Calculated properties

Mg₆Pd₃Sn in P4/mmm | r2SCAN | ΔHf: -0.47 eV atom⁻¹
KHf₅Ta₃Sb₄S₂₄ in P312 | r2SCAN | volume: 29.4 Å3/atom
La₂GaN₃ in C2/c | r2SCAN | mean onsite force constant of the lanthanum atoms: 158 N/m | mean onsite force constant of the gallium atoms: 277 N/m | mean onsite force constant of the nitrogen atoms: 159 N/m
Bi₂Se₂Te in I4/mmm | PBEsol | lowest q = 0 optical phonon frequency ν_opt (minus sign if imaginary): -58.95 cm⁻¹
ZrNbRu in I4mm | mBEEF | DOS within ~0.2 eV of EF: 0.398 states/eV per atom | average vF: 5.974 10⁵ m/s
super-Cmcm indium monoantimonide, uniaxial [001] strain of +2.4%, laterally clamped | r2SCAN (remark: without LO-TO splitting) | maximum zone-center phonon frequency (no LO-TO splitting): 152 cm⁻¹ [measured: unstrained InSb (F-43m): highest zone-centre phonon 179.5 cm⁻¹ (300 K, THz-TDS and far-FTIR reflectivity)]
Ni2Sn3, (0001) film, about 12 Å thick, with In for the outermost Sn | PBEsol | vacuum work function: 3.94 eV
KHoS₂ in R-3m, hole-type charge carriers | r2SCAN with spin–orbit coupling | Seebeck coefficient (1e+18 cm⁻³ doping, 600 K): 630 μV K⁻¹ | Seebeck coefficient (1e+19 cm⁻³ doping, 600 K): 433 μV K⁻¹ | Seebeck coefficient (1e+20 cm⁻³ doping, 600 K): 248 μV K⁻¹ | Seebeck coefficient (1e+21 cm⁻³ doping, 600 K): 101 μV K⁻¹